- monoclinic Ge₃MoF₉ (space group Cc): r²SCAN+U nearest neighbours (Ge–F) 1.77 Å, nearest neighbours (Mo–F) 2.01 Å
- MgMn2(PO4)2 (space group C2/c): r²SCAN+U energy above hull 36 meV/atom, density 3.56 g/cm³
- zinc-blende InP (space group F-43m), Cd on In's site next to Zn on In's site: HSE net spin moment (charge -2) 0 μB
- rock-salt aluminum nitride: HSE06+D3 calculated least direct gap 7.80 eV, density 4.28 g/cm³, energy above competing phases 59 meV/atom [observed: AlN (F-43m): smallest direct gap 5.93 eV (film, spectroscopic ellipsometry); AlN (phase not stated): density 3.26 g/cm³ (298 K, hexagonal)]
- amorphous In85Ge15 oxide: r²SCAN+rVV10 (remark: a learned potential made the glass) mean Born charge (Ge) 3.45 e, mean Born charge (In) 3.27 e, mean Born charge (O) -2.10 e
- tetragonal lanthanum oxyiodide (LaOI) (space group P4/nmm): r²SCAN+rVV10 rms displacement at 298 K (La, c) 0.103 Å, rms displacement at 298 K (La, perpendicular to c) 0.075 Å, rms displacement at 298 K (O, c) 0.112 Å, rms displacement at 298 K (O, perpendicular to c) 0.083 Å, rms displacement at 298 K (I, c) 0.114 Å, rms displacement at 298 K (I, perpendicular to c) 0.112 Å
- tetragonal Ta₃B₂(100)/hexagonal WN(10-10) junction: r²SCAN+rVV10 work of separation 3.35 J/m², shortest distance across 2.00 Å, contact potential -0.78 eV
- W2IrRh (space group I4/mmm): HSE density of states within about 0.2 eV of the Fermi level 0.334 states/eV per atom, mean Fermi velocity 9.276 10⁵ m/s
- orthorhombic Pt₂Ge (space group Pnma): r²SCAN states at the Fermi level 0.22 per eV per atom
- orthorhombic YCuS₂ (space group P2₁2₁2₁): r²SCAN with spin–orbit coupling (remark: The undoped crystal's own electrons and holes change the coefficient by 10 μV/K or more up to 10¹⁸ per cm³ at 900 K, and the second set's often at heavier doping and lower temperature too. Those values hang on the gap, and on giving electrons and holes the same relaxation time. r2SCAN usually makes a gap too narrow. HSE06 gives these bands a gap of 2.10 eV) undoped Seebeck coefficient (a, 900 K) -638 μV/K, undoped Seebeck coefficient (b, 900 K) -165 μV/K, undoped Seebeck coefficient (c, 900 K) -475 μV/K
- cubic zinc sulphide, nearest-neighbor Cl_S–V_Zn pair: HSE (remark: the host may rearrange around Cl_S–v_Zn(+1)) metastable transition level above valence band (+1/0) 0.70 eV, metastable transition level below conduction band (+1/0) 2.67 eV
- cubic CdSe(110)/rhombohedral RbTbS₂(10-14) junction: r²SCAN+rVV10 work of separation 0.52 J/m², shortest distance across 2.58 Å, interface dipole 1.09 eV
- trigonal GeSiSe₃ (space group P-31m): r²SCAN+rVV10 reflectance (450 nm) 31 %, reflectance (550 nm) 35 %, reflectance (633 nm) 33 %, reflectance (650 nm) 32 %
- PrRe4Si2 (space group Cmmm): r²SCAN states at the Fermi level 0.61 per eV per atom
- tetragonal FeCu₂ (space group I4/mmm): r²SCAN site moments (Fe) 2.94 μB, site moments (Cu) 0.03 μB
- orthorhombic Ag₅As (space group Amm2): r²SCAN elastic constant (C11) 144 GPa, elastic constant (C12) 73.2 GPa, elastic constant (C13) 78.1 GPa, elastic constant (C22) 132 GPa, elastic constant (C23) 87.8 GPa, elastic constant (C33) 123 GPa